Computed values

crystal  symmetry  expt.  functional  remark  result
(NH3OH)Cl  P21/c  density 1.67 g/cm³ (solid, 290 K)  r2SCAN+rVV10  -  E_above_hull 230 meV per atom; cohesive energy of the solid 3.21 eV atom⁻¹; crystal density 1.76 g/cm3
Ca2SCl2  R-3m  -  r2SCAN+rVV10  -  E_above_hull 21 meV per atom; cohesive energy of the solid 4.68 eV atom⁻¹; crystal density 2.38 g/cm3
Cu11Mg4O15  Pm  -  DFT (r2SCAN)  -  E_above_hull 51 meV per atom; cohesive energy of the solid 4.38 eV atom⁻¹; crystal density 5.74 g/cm3
TlCuPuBr6  C2/c  -  r2SCAN+U+rVV10  -  E_above_hull 66 meV per atom; crystal density 5.58 g/cm3; energy of formation including the spin-orbit interaction -1.157 eV atom⁻¹
TlCaFeCl5  C2/c  -  r2SCAN+U+rVV10  -  E_above_hull 65 meV per atom; crystal density 3.46 g/cm3; energy of formation including the spin-orbit interaction -1.705 eV atom⁻¹
Rb2CePd3S6  Fmmm  -  r2SCAN+rVV10  -  E_above_hull 0.0 meV per atom; cohesive energy of the solid 4.33 eV atom⁻¹; crystal density 4.61 g/cm3
LaCuSnS3  P21/m  -  DFT (r2SCAN)  -  E_above_hull 130 meV per atom; cohesive energy of the solid 4.50 eV atom⁻¹; crystal density 4.82 g/cm3; energy of formation including the spin-orbit interaction -1.168 eV atom⁻¹
KNa2DyCl6  R3  -  r2SCAN+rVV10  4f levels left out  E_above_hull 30 meV per atom; crystal density 2.80 g/cm3
NaNpH2Cl8  P-1  -  r2SCAN+rVV10  -  E_above_hull 15 meV per atom; cohesive energy of the solid 3.26 eV atom⁻¹; crystal density 3.02 g/cm3; energy of formation including the spin-orbit interaction -1.505 eV atom⁻¹
BaBeNpS4  P21/m  -  DFT (r2SCAN)  -  E_above_hull 74 meV per atom; cohesive energy of the solid 4.98 eV atom⁻¹; crystal density 5.33 g/cm3; energy of formation including the spin-orbit interaction -1.829 eV atom⁻¹
Ba3TeSe2  Immm  -  r2SCAN+rVV10  -  E_above_hull 18 meV per atom; cohesive energy of the solid 4.71 eV atom⁻¹; crystal density 5.02 g/cm3; energy of formation including the spin-orbit interaction -2.281 eV atom⁻¹
K4TlPu3O12  I4/m  -  r2SCAN+U  -  E_above_hull 62 meV per atom; crystal density 6.52 g/cm3
NiC2N4H2  Pnnm  -  DFT (r2SCAN)  -  E_above_hull 148 meV per atom; cohesive energy of the solid 4.82 eV atom⁻¹; crystal density 2.58 g/cm3
Cs4B2S5  Cm  -  r2SCAN+rVV10  -  E_above_hull 59 meV per atom; cohesive energy of the solid 3.96 eV atom⁻¹; crystal density 3.21 g/cm3
Ba3Sr2CaS6  C2/m  -  r2SCAN+rVV10  -  E_above_hull 30 meV per atom; cohesive energy of the solid 5.04 eV atom⁻¹; crystal density 3.90 g/cm3
MoO2(TeO3)  Cc  -  DFT (r2SCAN)  -  E_above_hull 47 meV per atom; cohesive energy of the solid 4.75 eV atom⁻¹; crystal density 5.01 g/cm3; energy of formation including the spin-orbit interaction -1.586 eV atom⁻¹
CsKAgBr3  P21/m  -  r2SCAN+rVV10  -  E_above_hull 39 meV per atom; cohesive energy of the solid 3.01 eV atom⁻¹; crystal density 3.91 g/cm3
ZnTiSb(PO4)3  R3c  -  DFT (r2SCAN)  -  E_above_hull 93 meV per atom; cohesive energy of the solid 5.22 eV atom⁻¹; crystal density 3.93 g/cm3; energy of formation including the spin-orbit interaction -2.276 eV atom⁻¹
Gd2SiBr2  P-3m1  -  r2SCAN+rVV10  -  E_above_hull 0.0 meV per atom; cohesive energy of the solid 4.82 eV atom⁻¹; crystal density 5.69 g/cm3
TlSmTe2  R-3m  density 7.08 g/cm³ (α-NaFeO2 type, X-ray density)  r2SCAN+rVV10  4f levels left out  E_above_hull 0.0 meV per atom; crystal density 7.22 g/cm3; energy of formation including the spin-orbit interaction -1.215 eV atom⁻¹
Ca2YPaO6  R3  -  DFT (r2SCAN)  -  E_above_hull 48 meV per atom; cohesive energy of the solid 6.82 eV atom⁻¹; crystal density 5.54 g/cm3; energy of formation including the spin-orbit interaction -3.663 eV atom⁻¹
SrSn(SO4)2  P-3  -  DFT (r2SCAN)  -  E_above_hull 105 meV per atom; cohesive energy of the solid 4.67 eV atom⁻¹; crystal density 3.55 g/cm3; energy of formation including the spin-orbit interaction -1.858 eV atom⁻¹
Bi2WO6  Aea2  Bi2WO6 (Pca21): density 9.5 g/cm³, formation enthalpy -1441 kJ/mol, or -1.659 eV/atom (oxide-melt solution calorimetry)  DFT (r2SCAN)  -  E_above_hull 0.0 meV per atom; cohesive energy of the solid 5.13 eV atom⁻¹; crystal density 9.23 g/cm3; energy of formation including the spin-orbit interaction -1.732 eV atom⁻¹
ZrTiMoO6  Pc  -  r2SCAN+U  -  E_above_hull 61 meV per atom; crystal density 5.25 g/cm3
Re2Sb4O13  P-1  -  r2SCAN+rVV10  -  E_above_hull 41 meV per atom; cohesive energy of the solid 4.97 eV atom⁻¹; crystal density 6.00 g/cm3; energy of formation including the spin-orbit interaction -1.579 eV atom⁻¹
TlGdS2  P63/mmc  -  r2SCAN+rVV10  -  E_above_hull 0.0 meV per atom; cohesive energy of the solid 4.89 eV atom⁻¹; crystal density 6.73 g/cm3; energy of formation including the spin-orbit interaction -1.653 eV atom⁻¹
C3H3N3O2  P21/c  -  r2SCAN+rVV10  -  E_above_hull 448 meV per atom; cohesive energy of the solid 4.69 eV atom⁻¹; crystal density 1.81 g/cm3
CsCoInF6  Imma  -  r2SCAN+U  -  E_above_hull 0.0 meV per atom; crystal density 4.45 g/cm3
K2TcI2Cl4  C2/m  -  r2SCAN+rVV10  -  E_above_hull 18 meV per atom; cohesive energy of the solid 3.27 eV atom⁻¹; crystal density 3.46 g/cm3; energy of formation including the spin-orbit interaction -1.419 eV atom⁻¹
KCu3P3O8F6  C2/c  -  r2SCAN+U  -  E_above_hull 19 meV per atom; crystal density 3.43 g/cm3
CsRbCaBr4  I4mm  -  r2SCAN+rVV10  -  E_above_hull 27 meV per atom; cohesive energy of the solid 3.55 eV atom⁻¹; crystal density 3.50 g/cm3
Ba4GaNbO8  P21/c  -  DFT (r2SCAN)  -  E_above_hull 0.0 meV per atom; cohesive energy of the solid 5.81 eV atom⁻¹; crystal density 5.94 g/cm3